First-principles data

BiZnO3 (space group R3), electrons by r2SCAN + SOC (remark: The undoped crystal's own electrons and holes change the coefficient by 10 μV/K or more up to 10¹⁸ per cm³ at 600 K and up to 10¹⁹ at 900 K, and the second set's often at heavier doping and lower temperature too. Those values hang on the gap, and on giving electrons and holes the same relaxation time. r2SCAN usually makes a gap too narrow. HSE06 gives these bands a gap of 1.46 eV) → highest power factor normalised by the relaxation time at room temperature 4.7 ×10¹⁰ W/(m K² s), highest power factor normalised by the relaxation time at 600 K 14 ×10¹⁰ W/(m K² s), highest power factor normalised by the relaxation time at 900 K 24 ×10¹⁰ W/(m K² s)
rhombohedral Y2BiSb (0001) (space group R-3m, rhombohedral), top layer a half-occupied layer of Bi, then Y by r2SCAN+rVV10 → directionally averaged tensile surface stress 0.2 N/m
cubic Ta4Co2C (space group Fd-3m, cubic) by DFT-r2SCAN → net magnetization 0.47 μB/atom
cubic HfRhPtZn (space group F-43m, cubic) by DFT-r2SCAN → Re εr at 633 nm wavelength -2.0, dielectric loss factor ε″ at 633 nm wavelength 9.0
monoclinic Cs2TaI4Br2 (space group C2/m, monoclinic) by r2SCAN+rVV10 → size of the spin moment per tantalum atom with spin-orbit interaction included 0.56 μB
tetragonal CsRb2BiO4 (space group I-42m, tetragonal) by HSE06+BSE → binding energy Eb of the lowest-energy direct exciton 2.182 eV, energy of the first bright exciton 1.996 eV
TiSnSe2 (space group R-3m) by DFT-r2SCAN → DOS(EF) 0.47 per eV per atom
K2AgNbTe4 (space group Fddd) by r2SCAN+rVV10 → calculated minimum direct band gap 1.36 eV, calculated Eg^SOC 1.27 eV
monoclinic Tl2Ag2USe4 (space group C2/m, monoclinic) by DFT-HSE06 → calculated minimum direct band gap 1.64 eV
rhombohedral Ti4CrMnInAl (space group R3m, rhombohedral), u: 4.4, double counting: fixed, bands: pbesol, kelvin: 600 by PBEsol+DMFT at 600 K with U = 4.4 eV and a fixed double counting, paramagnetic → DMFT bandgap Eg in the PM phase 0.0 eV, maximum single-axis long-lived local moment of the paramagnetic phase from DMFT 2.30 μB, largest DMFT instantaneous on-site magnetic moment (z component) 3.05 μB
orthorhombic Ru2HfSi (space group Cmcm, orthorhombic) by DFT-r2SCAN → Drude plasma frequency 3.11 eV, rms electron group velocity at EF 3.11 ×10⁵ m/s, electrical resistivity times electron MFP 17.1 ×10⁻¹⁶ Ω m², smallest principal plasma frequency 2.80 eV, ħω_p (max) 3.48 eV, resistivity scaling figure of merit ρλ for the best axis 15.1 ×10⁻¹⁶ Ω m²
tetragonal strontium magnesium tungstate by DFT-r2SCAN → root mean square displacement (RMSD) of tungsten atoms along a single axis at 0 K 2.6 pm, root mean square displacement (RMSD) of tungsten atoms along a single axis at room temperature 5.3 pm
NaAgIn2Se4 (space group P2/c) by r2SCAN+rVV10 → lattice thermal conductivity along the a axis at room temperature from the Boltzmann transport equation with r2SCAN 0.72 W/mK, lattice thermal conductivity along the b axis at room temperature (BTE, r2SCAN) 0.96 W/mK, c-axis κ_lat at room temperature from first-principles Boltzmann transport (r²SCAN) 0.99 W/mK, phonon mean free path at which the normalized cumulative κL reaches 0.5 (BTE with r2SCAN, T = 300 K) 2.5 nm, isotope-pure κph at room temperature, averaged over directions (BTE, r2SCAN) 0.88 W/mK, 4-phonon to total scattering rate ratio for heat-carrying modes (phonon BTE, r2SCAN, 300 K) 15.6 %
tetragonal InAlBi2 (space group I-42d, tetragonal) by DFT-r2SCAN → calculated energy band gap 0.00 eV
NiAs-type barium oxide (space group P63/mmc, hexagonal), uniaxially strained by +1.2% along [1-100] by WC (remark: without LO-TO splitting) → highest-frequency Γ mode without LO–TO splitting 427 cm^-1; vs observed: unstrained BaO (Fm-3m): highest zone-centre phonon = 146 cm⁻¹ (infrared TO mode)
FeRh4CuIn2 (space group P4/mmm) by DFT-r2SCAN → calculated energy band gap 0.00 eV
indium β-alumina (InAl11O17), (10-10)-plane biaxial strain: +2% by DFT-r2SCAN (remark: without LO-TO splitting) → highest-frequency Γ mode without LO–TO splitting 951 cm^-1
hexagonal Nd2Zn6Ge3 (space group P-62m, hexagonal), conduction-band electrons by r2SCAN + SOC (remark: The undoped crystal's own electrons and holes change the coefficient by 10 μV/K or more up to 10²¹ per cm³ at 300 K, up to 10²¹ at 600 K and up to 10²¹ at 900 K, and the second set's often at heavier doping and lower temperature too. Those values hang on the overlap, and on giving electrons and holes the same relaxation time. r2SCAN can close a real gap) → highest power factor normalised by the relaxation time at room temperature 2.6 ×10¹⁰ W/(m K² s), highest power factor normalised by the relaxation time at 600 K 6.0 ×10¹⁰ W/(m K² s), highest power factor normalised by the relaxation time at 900 K 6.9 ×10¹⁰ W/(m K² s)
rhombohedral SrCaRhZn (space group R3m, rhombohedral) by r2SCAN+rVV10 → Rh quadrupolar asymmetry parameter ηQ 0.00, Vzz(Zn) 7.79 ×10²¹ V/m², Zn quadrupolar asymmetry parameter ηQ 0.00, absolute value of eQV_zz/h at the zinc nucleus 23.0 MHz, highest Zn NQR frequency 6.89 MHz
δ-Pd2Al3, thallium substitutional on aluminum (11-fold site), on 1 of 27 sublattice sites by r2SCAN-L → DOS near EF (about ±0.4 eV) 0.243 states/eV per atom
pyrochlore Lu2V2O7, temperature: 300, grain: 50, mass of: Lu, mass: 45.0 by Boltzmann equation in the hybrid HSE06, with Lu's mass set to 45 → mean relative phonon linewidth at room temperature (BTE, HSE06, one element's mass changed) 24.14 %
amorphous Zr70Pb30 oxide by r2SCAN+rVV10 (remark: a learned potential made the glass) → average Born effective charge of O -2.65 e, average Born effective charge of Pb 3.14 e, average Born effective charge of Zr 5.09 e
tetragonal AgMg2AlSe4 (space group I-42m, tetragonal), magnesium-site vacancy by r2SCAN+rVV10 with HSE06 band edges (remark: further charges may be stable) → (2−/−) CTL above the VBM 1.48 eV, (2−/−) CTL below the CBM 1.43 eV
amorphous Si52Al29Zr10B9 oxynitride with 16% N by r2SCAN+rVV10 (remark: a learned potential made the glass) → average Born effective charge of Al 2.81 e, average Born effective charge of B 2.22 e, average Born effective charge of N -2.14 e, average Born effective charge of O -1.83 e, average Born effective charge of Si 3.26 e, average Born effective charge of Zr 4.46 e